Computed values

Compound  Space group  Case  Functional  Result  measured
Zr$_2$Se$_3$Te  -  two-dimensional crystal  DFT-HSE06  calculated direct band gap 0.926 eV  -
NaAl$_4$As$_3$Te$_2$  I$\bar{4}$m2  -  HSEsol  calculated minimum direct band gap 1.78 eV; density 3.82 g/cm3  -
NbRh  Pmma  -  DFT-r2SCAN  magnetic moment 0.00 Bohr magnetons per atom  -
NaMn2F6  P1  -  r2SCAN+U  density 3.39 g/cm3; E$_{compound}$ − E$_{competing}$ phases 41 meV atom⁻¹; electronic DOS g(E$_F$) 0.12 per eV per atom  -
MgZn$_3$S$_4$(11$\bar{2}$0) surface  P3m1  3.8 Å thin film  RPBE  calculated direct band gap 3.782 eV  Zn0.75Mg0.25S (alloy, P63mc): band gap = 3.95 eV (film, 300 K, optical transmission)
La2Ir3Pt  R-3m  -  DFT-r2SCAN  magnetic moment 0.00 Bohr magnetons per atom  -
YPd$_2$Ga$_3$  P6/mmm  -  DFT-r2SCAN  density 8.19 g/cm3; E$_{compound}$ − E$_{competing}$ phases 4 meV atom⁻¹; cohesive energy of the solid 4.26 eV atom⁻¹; electronic DOS g(E$_F$) 0.32 per eV per atom  -
TaRu2Al  P4/mmm  -  DFT-PBEsol  density of states within about 0.2 eV of the Fermi energy 0.124 states/eV per atom; isotropic shear modulus μ (Hill approximation) 136.5 GPa; Young's modulus E in the Hill approximation 347.9 GPa; elastic tensor component C$_{11}$ 415.4 GPa; elastic tensor component C$_{12}$ 181.0 GPa; elastic tensor component C$_{13}$ 168.4 GPa  -